We ran HSE on ZnTe in F-43m and found that its calculated E_g is 2.13 eV. In the lab, it shows a band gap of 2.26 eV (cubic, 300 K).
When 3R-AgInO₂ (shear strain of +2.25% between the [11̄00] and [112̄0] directions) is calculated with HSE12s, the calculated E_g is 1.83 eV. When AgInO2 (R-3m) is measured, the optical gap is 2.1 eV (from a Tauc plot, at an unstated temperature, by diffuse reflectance, on a powder).
We ran r2SCAN+U on NiCaF₄ in I4/mcm, no. 140 and found that its calculated E_g is 3.85 eV.
We ran an optimally tuned hybrid with spin-orbit coupling on CuAu-type InCuS₂ and found that its calculated E_g is 1.19 eV. Experimentally, InCuS2 (chalcopyrite, I-42d) has a band gap of 1.5 eV (298 K).
When Sr4Ta2O9 in Pbcn is calculated with HSE, the calculated E_g is 5.74 eV. Experimentally, Sr4Ta2O9 (cubic) has a band gap of 4.81 eV (powder).
When Fe₄K₁₄O₁₃ in P2₁/c, no. 14 is calculated with HSE, the calculated E_g is 3.41 eV.
We ran MS2 on Rb₂AsPSe₆ in Imm2, no. 44 and found that its calculated E_g is 0.73 eV.
When CuYBaSe₃ in Cmcm, no. 63 (biaxially strained by -3% in the (001) plane) is calculated with HSE, the calculated E_g is 1.63 eV.
We ran vdW-DF-cx on perovskite KCuF3 in I4/mcm and found that its calculated E_g is 0.00 eV.
When AgGeBr₃ in P1, no. 1 is calculated with r2SCAN+rVV10, the calculated E_g is 2.40 eV.
When Na₂RbP in Pmmn, no. 59 is calculated with r2SCAN0, the calculated E_g is 1.69 eV.
When KAuC2 in P4/mmm is calculated with TM, the calculated E_g is 1.72 eV.